{"compound": "O5Ta2", "space_group": "Pmmn", "system": "+2% uniaxial deformation along [001]", "method": "PET-MAD-S 1.6 (machine-learned potential)", "mean κ_lat (T = 300 K) [W/m·K]": 10.15, "average lattice thermal conductivity of the isotopically pure crystal at 300 K [W/m·K]": 10.16, "lab value": "O5Ta2 (phase not stated): thermal conductivity = 0.2 W/(m K) (thin film coating, photothermal displacement)"}
{"compound": "CdCN2", "space_group": "R-3m", "method": "DFT (PBEsol)", "mean κ_lat (T = 300 K) [W/m·K]": 6.315, "c-axis lattice thermal conductivity at 300 K [W/m·K]": 7.771, "average lattice thermal conductivity of the isotopically pure crystal at 300 K [W/m·K]": 6.365}
{"compound": "Na2O", "space_group": "Pnma", "method": "PET-MAD-S 1.6 (machine-learned potential)", "mean κ_lat (T = 300 K) [W/m·K]": 2.166, "average lattice thermal conductivity of the isotopically pure crystal at 300 K [W/m·K]": 2.166}
{"compound": "BaSe3", "space_group": "P-421m", "system": "+1.2% uniaxial deformation along [100]", "method": "PET-MAD-S 1.6 (machine-learned potential)", "mean κ_lat (T = 300 K) [W/m·K]": 0.858, "phonon thermal conductivity perpendicular to the c-axis at 300 K [W/m·K]": 0.862, "c-axis lattice thermal conductivity at 300 K [W/m·K]": 0.850, "average lattice thermal conductivity of the isotopically pure crystal at 300 K [W/m·K]": 0.860, "lab value": "unstrained BaSe3 (P-421m): thermal conductivity = 1.07 W/(m K) (polycrystal, 295 K, total thermal conductivity of a semiconductor)"}
{"compound": "La2O2Se", "space_group": "P-3m1", "system": "at 1 GPa", "method": "PET-OMat-S (machine-learned potential)", "mean κ_lat (T = 300 K) [W/m·K]": 8.268, "phonon thermal conductivity perpendicular to the c-axis at 300 K [W/m·K]": 8.882, "c-axis lattice thermal conductivity at 300 K [W/m·K]": 7.041, "average lattice thermal conductivity of the isotopically pure crystal at 300 K [W/m·K]": 8.410}